Q: What does r²SCAN give for Li3La7(BO3)8 in P1, No. 1?
A: The atomic volume is 12 Å³/atom.

Q: What does r²SCAN give for ZrCd in P4/mmm?
A: The atomic volume is 22 Å³/atom.

Measurements on CdS (P63mc) find a volume of 25.12 Å³/atom (diffraction).
Q: What does GGA-PBEsol give for wurtzite CdS in P63mc?
A: The atomic volume is 25 Å³/atom.

In experiments on LaScO3 (Pnma), the volume is 13.31 Å³/atom (diffraction).
Task: estimate the GGA-PBE result for perovskite LaScO3.
Answer: atomic volume 14 Å³/atom

In the lab, unstrained Ti (P63/mmc) shows a volume of 17.66 Å³/atom (diffraction).
Q: What does PET-MAD-S 1.6 (machine-learned potential) give for hcp Ti (-1.6% isotropic strain within the (0001) plane)?
A: The atomic volume is 17 Å³/atom.

Q: What does PET-OMAD-S (machine-learned potential) give for CuAu-ordered Ga2AsP in P-4m2?
A: The atomic volume is 21 Å³/atom.

Q: What does GGA-PBEsol give for Sc2C in R-3m, No. 166?
A: The atomic volume is 17 Å³/atom.

Q: What does GGA-PBE give for Sr3Mg2Cu2P4 in P-3m1, No. 164?
A: The atomic volume is 22 Å³/atom.

Task: estimate the GGA-PBE result for UMo3C4 in Pm-3n, No. 223.
Answer: atomic volume 13 Å³/atom

Q: What does r²SCAN give for ZrTi4Tc3 in P4/mmm, No. 123?
A: The atomic volume is 16 Å³/atom.

Task: estimate the MACE-MPA-0 (machine-learned potential) result for RuCu2Al in Fm-3m, No. 225.
Answer: atomic volume 13 Å³/atom

Q: What does r²SCAN give for Re3N in P-6m2, No. 187 (spin polarisation off)?
A: The atomic volume is 12 Å³/atom.

Q: What does GGA-PBE give for Nb5Rh in P6_3/mmc, No. 194?
A: The atomic volume is 18 Å³/atom.

Task: estimate the r²SCAN result for BaIrAs in P-6m2.
Answer: atomic volume 26 Å³/atom

Task: estimate the r²SCAN+rVV10 result for YAuCl6 in C2, No. 5.
Answer: atomic volume 28 Å³/atom

Q: What does r²SCAN give for LaRu3Ge2 in P6/mmm, No. 191?
A: The atomic volume is 18 Å³/atom.

Task: estimate the r²SCAN result for U3Cu4Ge4 in Immm.
Answer: atomic volume 18 Å³/atom

Task: estimate the r²SCAN result for Zn2Be3Si5N10 in P1, No. 1.
Answer: atomic volume 9 Å³/atom

Task: estimate the r²SCAN result for NiRhAl2 in P4/mmm, No. 123.
Answer: atomic volume 13 Å³/atom

Task: estimate the r²SCAN result for NaNiAs in P4/nmm, No. 129.
Answer: atomic volume 18 Å³/atom

Task: estimate the r²SCAN+rVV10 result for Na2Li3Hg2Bi5 in I4mm, No. 107.
Answer: atomic volume 25 Å³/atom

Task: estimate the r²SCAN+rVV10 result for CaY2Se4 in I-42d.
Answer: atomic volume 24 Å³/atom

As measured, Ag2PS3 (P212121) has a volume of 20.21 Å³/atom (diffraction).
Task: estimate the r²SCAN+D4 result for Ag2PS3 in C2/m, No. 12.
Answer: atomic volume 21 Å³/atom

As measured, RbI (Fm-3m) has a volume of 49.21 Å³/atom (diffraction).
Task: estimate the r²SCAN+rVV10 result for B2 RbI.
Answer: atomic volume 42 Å³/atom